PBEsol gives Ni2PtCo3 [P3m1] a ρ of 11.85 g cm⁻³, an average nearest-neighbor distance of 2.449 Å, a lattice constant a of 2.558 Å, a lattice constant c of 12.10 Å and a ⟨d_NN⟩ (Co site, 12-fold coordination) of 2.508 Å.
r²SCAN+rVV10 gives the PtSe2(0001) [P-3m1]/NbGe2(0001) [P6_222] interface a work of separation per unit area of 1.03 J m-2, a d_min (film–substrate) of 2.57 Å and a contact potential difference of 0.648 eV.
r2SCAN gives alpha-aluminum oxyhydroxide a bulk modulus B of 155 GPa. When it is measured, the bulk modulus is 145.3 GPa (ultrasonics by Haussühl).
r2SCAN predicts that Ra2AmOsO6 [Fm-3m] has a calculated energy gap for the semiconducting spin direction of 2.70 eV.
r2SCAN predicts that Sn3MoNb12 [Pmmm] has a formation energy from the elements of -0.19 eV per atom.
r2SCAN predicts that ordered AlAs0.2Sb0.8 [R3m] (under biaxial strain of -1.6% in the (0001) plane) has an ε_⊥ (normal to the (0001) plane) of 0.837 %.
r2SCAN gives HfTiW2C4 [P-3m1] (remark: with spin-orbit coupling) an energy relative to competing phases of 34 meV atom⁻¹.
HSE06 gives GaCsOF2 [Pbcm] a calculated energy gap of 5.57 eV.
PBEsol+DMFT gives VWTa2S8 [Imm2] (0.5 GPa) a largest lasting magnetic moment of any d shell in the paramagnetic regime of 0.329 μ_B, an instantaneous d-shell moment (maximum over sites) of 1.814 μ_B and a quasiparticle mass renormalization of 1.089.
r²SCAN+SOC predicts that holes in the valence band of RhLaCa3O6 [R-3c] has a (S²σ/τ)_max at T = 300 K of 13 ×10¹⁰ W/(m K² s), a (S²σ/τ)_max at T = 600 K of 17 ×10¹⁰ W/(m K² s) and a (S²σ/τ)_max at T = 900 K of 19 ×10¹⁰ W/(m K² s).
r²SCAN+rVV10 gives Lu2AsTe [P6_3/mmc] an a-axis plasma energy ħω_p of 4.44 eV, an ω_p (E ∥ b) of 4.44 eV, a plasma frequency ω_p along c of 1.30 eV and a maximum plasma frequency over all directions of 4.44 eV.
r²SCAN+rVV10 with HSE06 band edges predicts that Vac_H in C7H10Al3FNO12P3 [P-1] (2i site, fractional coordinates 0.07, 0.42, 0.41, in equilibrium with the competing phases the host would decompose into) has an E_form (E_F at midgap) of 2.45 eV.
r2SCAN predicts that Zn3Ni4 [R-3] has a hyperbolic bandwidth of 0.00 eV and an average interband ε₂ between 800 and 2500 nm of 44.
r²SCAN with HSE06 band edges gives interstitial Hf in Ca6HfO8 [Fm-3m] (in the growth that favours it most) (remark: further charges may be stable) a formation energy (charge -2, Fermi level at VBM) of 15.55 eV and a formation energy (charge -4, Fermi level at VBM) of 28.23 eV.
r2SCAN gives In(SeO3)F [P21/m] (remark: without LO-TO splitting) a top zone-centre optical mode of 866 cm-1.
r2SCAN gives CuLa2 [I4/mmm] a magnetic moment of 0.40 μB per atom.